Compound; Symmetry; System; Functional; Result; measured
scandium gold aluminum silicide Sc3AuAl3Si2; P-62m, no. 189; -; DFT-r2SCAN; "color coordinate L* 78; CIELAB a* -3; colour coordinate b* 0.00; C*ab 4"; -
beta-erbium dihydride; -; -; DFT-PBEsol; "electronic DOS in a window of about ±0.2 eV centered on the Fermi energy 2.343 states/eV per atom; mean carrier speed at the Fermi energy 0.516 10⁵ m/s; spin polarisation near the Fermi level -90.17 %; largest atomic spin magnetic moment 2.499 μ_B"; ordered moment 2.75 μB (powder, for Er, 166Er Mössbauer hyperfine field)
Hf12Ti8Be2Ga5Sb9; P-62m, no. 189; -; DFT-PBEsol; "G 85 GPa; Young's modulus E 210 GPa"; -
palladium triphosphide (PdP3); Im-3, no. 204; single P ↔ Pd site swap, charge: 0; DFT-r2SCAN; ΔE for site exchange of a nearby atom pair 2.18 eV; -
cesium magnesium triiodide (CsMgI3); P63/mmc, no. 194; electron carriers; r2SCAN with spin–orbit coupling; "maximum PF/τ at 300 K 5.4 ×10¹⁰ W/(m K² s); maximum PF/τ at 600 K 15 ×10¹⁰ W/(m K² s); maximum PF/τ at 900 K 24 ×10¹⁰ W/(m K² s)"; -
ScTaRu intermetallic; Cmcm, no. 63; -; DFT-r2SCAN; "Sc 3d contribution to N(EF) in states per eV per Sc atom 0.43; Ta 5d contribution to N(EF) in states per eV per Ta atom 1.22; Ru 4d contribution to N(EF) in states per eV per Ru atom 0.45"; -
LiAgSnBr4; Imma; -; r2SCAN+rVV10; effective mass of electrons 0.55 m0; -
CsNaMn2Br6; C2/c; -; r2SCAN+U+rVV10; calculated Eg 4.31 eV; -
thallium manganese vanadium fluoride Tl3Mn2VF9; P-3m1, no. 164; -; r2SCAN+U; magnetisation μ0M 0.15 T; -
Pd7Au5 intermetallic; C2/m, no. 12; slab: large; DFT-r2SCAN; "ΔE_H* (r2SCAN) -0.72 eV; *OOH adsorption energy ΔE from r2SCAN 3.648 eV; r²SCAN adsorption energy difference ΔE_H − ΔE_OOH -4.37 eV"; -
orthorhombic distrontium silicide; Pnma, no. 62; at 600 K; DFT-r2SCAN; "grain-interior phonon thermal conductivity parallel to a at 100 nm grain size 0.67 W/m-K; lattice thermal conductivity along the b axis within a single 100 nm grain 0.77 W/m-K; lattice thermal conductivity along the c axis within a single 100 nm grain 0.72 W/m-K"; -
hawleyite (cadmium monosulfide); -; -; r2SCANh; calculated Eg 2.12 eV; band gap 2.4 eV (sphalerite)